First-principles data

Experiment gives unstrained Ag2CaGe2 (I4/mmm) a volume of 20.49 Å³/atom (diffraction). PET-OMAD-S (machine-learned potential) gives Ag2CaGe2 (I4/mmm) (+3% biaxial strain parallel to (001)) a volume of 20.4 Å³/atom.

r2SCAN+SOC gives U2NaCsO7 (P4/mmm) a valence spin splitting of 0.00 meV, a valence spin splitting coefficient α of 0.00 eV Å, a conduction spin splitting of 0.00 meV and a conduction spin splitting coefficient α of 0.00 eV Å.

r2SCAN meta-GGA gives α-strontium orthophosphate a mean Bader charge (Sr) of 1.68 e, a mean Bader charge (P) of 3.86 e and a mean Bader charge (O) of -1.59 e.

HSE06+SOC gives electrons in Cu2CdGeTe3S (Cm) a Seebeck coefficient at 900 K (doping 1e+18 per cm³) of -377 μV/K, a Seebeck coefficient at 900 K (doping 1e+19 per cm³) of -311 μV/K and a Seebeck coefficient at 900 K (doping 1e+20 per cm³) of -150 μV/K.